Q: What does an estimate of Ce³⁺'s light (PBEsol ΔSCF and a learned potential's force constants, scaled to measurement) give for LiCaMgSiN3 (space group #12)?
A: The estimated Ce³⁺ 5d–4f photoluminescence (PL) energy is 2.13 eV.

Task: estimate the an estimate of Ce³⁺'s light (r2SCAN+U ΔSCF and a learned potential's force constants, scaled to measurement) result for CaGeN2 (space group Pca21).
Answer: estimated Ce³⁺ 5d–4f photoluminescence (PL) energy 2.09 eV

Task: estimate the an estimate of Ce³⁺'s light (r2SCAN+U ΔSCF and a learned potential's force constants, scaled to measurement) result for Ba2MgO3 (space group #15).
Answer: estimated Ce³⁺ 5d–4f photoluminescence (PL) energy 2.55 eV